We ran DFT (r2SCAN) on LaGeSbO6 (P312) and found that its vibrational contribution to the entropy at 50 K is 12.6 J/(mol K), its vibrational contribution to the entropy at 100 K is 43.2 J/(mol K), its vibrational contribution to the entropy at 200 K is 108.9 J/(mol K), its vibrational contribution to the entropy at 298 K is 168.3 J/(mol K), its vibrational contribution to the entropy at 600 K is 300.6 J/(mol K) and its vibrational contribution to the entropy at 1000 K is 408.6 J/(mol K).
In the lab, FeCl3 (R-3) shows a standard entropy of 142.3 J/(mol K) (298.15 K, evaluated compilation). When molysite (FeCl3) (R-3) is calculated with r2SCAN+U+rVV10, the vibrational contribution to the entropy at 50 K is 13.6 J/(mol K), the vibrational contribution to the entropy at 100 K is 41.6 J/(mol K), the vibrational contribution to the entropy at 200 K is 91.6 J/(mol K), the vibrational contribution to the entropy at 298 K is 127.2 J/(mol K), the vibrational contribution to the entropy at 600 K is 194.0 J/(mol K) and the vibrational contribution to the entropy at 1000 K is 244.4 J/(mol K).
When CaMnFeF6 (P4_2nm, tetragonal) is calculated with r2SCAN+U, the vibrational contribution to the entropy at 50 K is 18.0 J/(mol K), the vibrational contribution to the entropy at 100 K is 65.7 J/(mol K), the vibrational contribution to the entropy at 200 K is 161.1 J/(mol K), the vibrational contribution to the entropy at 298 K is 234.9 J/(mol K), the vibrational contribution to the entropy at 600 K is 380.7 J/(mol K) and the vibrational contribution to the entropy at 1000 K is 492.3 J/(mol K).
We ran DFT (r2SCAN) on InTaO4 (C2/m, monoclinic) and found that its vibrational contribution to the entropy at 50 K is 9.0 J/(mol K), its vibrational contribution to the entropy at 100 K is 32.4 J/(mol K), its vibrational contribution to the entropy at 200 K is 82.8 J/(mol K), its vibrational contribution to the entropy at 298 K is 124.2 J/(mol K), its vibrational contribution to the entropy at 600 K is 213.6 J/(mol K) and its vibrational contribution to the entropy at 1000 K is 286.2 J/(mol K).
When SrRu2P2 (I4/mmm, tetragonal) is calculated with DFT (r2SCAN), the vibrational contribution to the entropy at 50 K is 13.0 J/(mol K), the vibrational contribution to the entropy at 100 K is 43.0 J/(mol K), the vibrational contribution to the entropy at 200 K is 98.0 J/(mol K), the vibrational contribution to the entropy at 298 K is 140.0 J/(mol K), the vibrational contribution to the entropy at 600 K is 221.5 J/(mol K) and the vibrational contribution to the entropy at 1000 K is 284.0 J/(mol K).
When NbP2S8 (P-4n2, tetragonal) is calculated with DFT (r2SCAN), the vibrational contribution to the entropy at 50 K is 31 J/(mol K), the vibrational contribution to the entropy at 100 K is 87 J/(mol K), the vibrational contribution to the entropy at 200 K is 195 J/(mol K), the vibrational contribution to the entropy at 298 K is 279 J/(mol K), the vibrational contribution to the entropy at 600 K is 453 J/(mol K) and the vibrational contribution to the entropy at 1000 K is 588 J/(mol K).
When Ba2ZrF8 (Pnma) is calculated with DFT (r2SCAN), the vibrational contribution to the entropy at 50 K is 31 J/(mol K), the vibrational contribution to the entropy at 100 K is 95 J/(mol K), the vibrational contribution to the entropy at 200 K is 211 J/(mol K), the vibrational contribution to the entropy at 298 K is 300 J/(mol K), the vibrational contribution to the entropy at 600 K is 478 J/(mol K) and the vibrational contribution to the entropy at 1000 K is 615 J/(mol K).
We ran DFT (r2SCAN) on Y3In5O12 (Ia-3d, cubic) and found that its vibrational contribution to the entropy at 50 K is 34 J/(mol K), its vibrational contribution to the entropy at 100 K is 126 J/(mol K), its vibrational contribution to the entropy at 200 K is 306 J/(mol K), its vibrational contribution to the entropy at 298 K is 454 J/(mol K), its vibrational contribution to the entropy at 600 K is 762 J/(mol K) and its vibrational contribution to the entropy at 1000 K is 1008 J/(mol K).
As measured, MnSe (phase not stated) has a standard entropy of 21.7 cal/(mol K) (298 K, extrapolated below 54 K, adiabatic calorimetry). When NiAs-type MnSe (P6_3/mmc, hexagonal) is calculated with DFT (r2SCAN), the vibrational contribution to the entropy at 50 K is 8.2 J/(mol K), the vibrational contribution to the entropy at 100 K is 27.6 J/(mol K), the vibrational contribution to the entropy at 200 K is 56.8 J/(mol K), the vibrational contribution to the entropy at 298 K is 75.6 J/(mol K), the vibrational contribution to the entropy at 600 K is 109.8 J/(mol K) and the vibrational contribution to the entropy at 1000 K is 135.2 J/(mol K).
When AlGeTe3 (P-31m, trigonal) is calculated with r2SCAN+rVV10, the vibrational contribution to the entropy at 50 K is 31.5 J/(mol K), the vibrational contribution to the entropy at 100 K is 80.0 J/(mol K), the vibrational contribution to the entropy at 200 K is 150.0 J/(mol K), the vibrational contribution to the entropy at 298 K is 196.0 J/(mol K), the vibrational contribution to the entropy at 600 K is 281.0 J/(mol K) and the vibrational contribution to the entropy at 1000 K is 344.5 J/(mol K).
When La2Hf2O5Se2 (I4/mmm, tetragonal) is calculated with DFT (r2SCAN), the vibrational contribution to the entropy at 50 K is 25 J/(mol K), the vibrational contribution to the entropy at 100 K is 90 J/(mol K), the vibrational contribution to the entropy at 200 K is 208 J/(mol K), the vibrational contribution to the entropy at 298 K is 295 J/(mol K), the vibrational contribution to the entropy at 600 K is 470 J/(mol K) and the vibrational contribution to the entropy at 1000 K is 606 J/(mol K).
We ran r2SCAN+rVV10 on Cd4TeSeS2 (I-42m, tetragonal) and found that its vibrational contribution to the entropy at 50 K is 65.6 J/(mol K), its vibrational contribution to the entropy at 100 K is 142.4 J/(mol K), its vibrational contribution to the entropy at 200 K is 254.4 J/(mol K), its vibrational contribution to the entropy at 298 K is 328.0 J/(mol K), its vibrational contribution to the entropy at 600 K is 463.2 J/(mol K) and its vibrational contribution to the entropy at 1000 K is 564.8 J/(mol K).
We ran DFT (r2SCAN) on SmTiO3Cl (C2/m, monoclinic) and found that its vibrational contribution to the entropy at 50 K is 11.4 J/(mol K), its vibrational contribution to the entropy at 100 K is 38.4 J/(mol K), its vibrational contribution to the entropy at 200 K is 93.0 J/(mol K), its vibrational contribution to the entropy at 298 K is 136.8 J/(mol K), its vibrational contribution to the entropy at 600 K is 229.2 J/(mol K) and its vibrational contribution to the entropy at 1000 K is 302.4 J/(mol K).
When Mg5VO6 (C2/m) is calculated with r2SCAN+U, the vibrational contribution to the entropy at 50 K is 2 J/(mol K), the vibrational contribution to the entropy at 100 K is 18 J/(mol K), the vibrational contribution to the entropy at 200 K is 91 J/(mol K), the vibrational contribution to the entropy at 298 K is 168 J/(mol K), the vibrational contribution to the entropy at 600 K is 347 J/(mol K) and the vibrational contribution to the entropy at 1000 K is 492 J/(mol K).
We ran r2SCAN+rVV10 on CsErS2 (R-3m, rhombohedral) and found that its vibrational contribution to the entropy at 50 K is 22.4 J/(mol K), its vibrational contribution to the entropy at 100 K is 58.0 J/(mol K), its vibrational contribution to the entropy at 200 K is 112.4 J/(mol K), its vibrational contribution to the entropy at 298 K is 148.8 J/(mol K), its vibrational contribution to the entropy at 600 K is 216.4 J/(mol K) and its vibrational contribution to the entropy at 1000 K is 266.8 J/(mol K).
When Ba5SrO6 (C2/m, monoclinic) is calculated with DFT (r2SCAN), the vibrational contribution to the entropy at 50 K is 52 J/(mol K), the vibrational contribution to the entropy at 100 K is 151 J/(mol K), the vibrational contribution to the entropy at 200 K is 311 J/(mol K), the vibrational contribution to the entropy at 298 K is 419 J/(mol K), the vibrational contribution to the entropy at 600 K is 620 J/(mol K) and the vibrational contribution to the entropy at 1000 K is 772 J/(mol K).